AlBP2 (space group P-4m2) (-1.5% biaxial strain parallel to (110)) was studied in PET-OMat-S (machine-learned potential) (remark: without LO-TO splitting), where its highest-frequency Γ mode without LO–TO splitting equals 676 1/cm.

Within DFT-PBEsol, perovskite potassium magnesium fluoride (remark: without LO-TO splitting) is found to have a highest-frequency Γ mode without LO–TO splitting of 469 1/cm. Experiment gives it a highest zone-centre phonon of 457 cm⁻¹ (at room temperature, by far-infrared reflectivity, on a single crystal).

Na3LuF6 (space group P-1) was studied in DFT-r2SCAN (remark: without LO-TO splitting), where its highest-frequency Γ mode without LO–TO splitting equals 456 1/cm.

Within DFT-PBEsol, B3N2As (space group I-4m2) (remark: without LO-TO splitting) is found to have a highest-frequency Γ mode without LO–TO splitting of 991 1/cm.

Within r²SCAN+rVV10, NaBe4AlP4 (space group I-4m2) (remark: without LO-TO splitting) is found to have a highest-frequency Γ mode without LO–TO splitting of 602 1/cm.

rocksalt lithium fluoride (under 6 GPa pressure) was studied in DFT-PBEsol (remark: without LO-TO splitting), where its highest-frequency Γ mode without LO–TO splitting equals 369 1/cm. In the lab, LiF (Fm-3m) at ambient pressure shows a highest zone-centre phonon of 305.2 cm⁻¹.

KAg2As (space group I4/mmm) was studied in DFT-r2SCAN (remark: without LO-TO splitting), where its highest-frequency Γ mode without LO–TO splitting equals 231 1/cm.

Lu (space group P63/mmc) (at 8 GPa) was studied in DFT-r2SCAN (remark: without LO-TO splitting), where its highest-frequency Γ mode without LO–TO splitting equals 153 1/cm.

ceria (CeO2) (+1% biaxial strain parallel to (001)) was studied in DFT-PBEsol (remark: without LO-TO splitting), where its highest-frequency Γ mode without LO–TO splitting equals 441 1/cm. Experiment gives unstrained CeO2 (fluorite, Fm-3m) a highest zone-centre phonon of 465 cm⁻¹.

Within DFT-r2SCAN, marcasite-type iron diselenide (remark: without LO-TO splitting) is found to have a highest-frequency Γ mode without LO–TO splitting of 317 1/cm.

Within DFT-r2SCAN, K2SnAs2S6 (space group P-3) (remark: without LO-TO splitting) is found to have a highest-frequency Γ mode without LO–TO splitting of 401 1/cm.

Within r²SCAN+rVV10, Nb2Mo2O11 (space group C2) (remark: without LO-TO splitting) is found to have a highest-frequency Γ mode without LO–TO splitting of 969 1/cm.

bismuth selenide (Bi2Se3) (space group Cm) was studied in r²SCAN+rVV10 (remark: without LO-TO splitting), where its highest-frequency Γ mode without LO–TO splitting equals 161 1/cm. Experimentally, Bi2Se3 (rhombohedral, R-3m) has a highest zone-centre phonon of 174 cm⁻¹ (Raman spectroscopy).

Within PET-OMAD-S (machine-learned potential), niobium diantimonide (NbSb2) (space group C2/m) (remark: without LO-TO splitting) is found to have a highest-frequency Γ mode without LO–TO splitting of 238 1/cm.

Within DFT-r2SCAN, CsLuO2 (space group I-42d) (remark: without LO-TO splitting) is found to have a highest-frequency Γ mode without LO–TO splitting of 712 1/cm.

Within PET-MAD-S 1.6 (machine-learned potential), BeSnS2 (space group P3m1) (remark: without LO-TO splitting) is found to have a highest-frequency Γ mode without LO–TO splitting of 616 1/cm.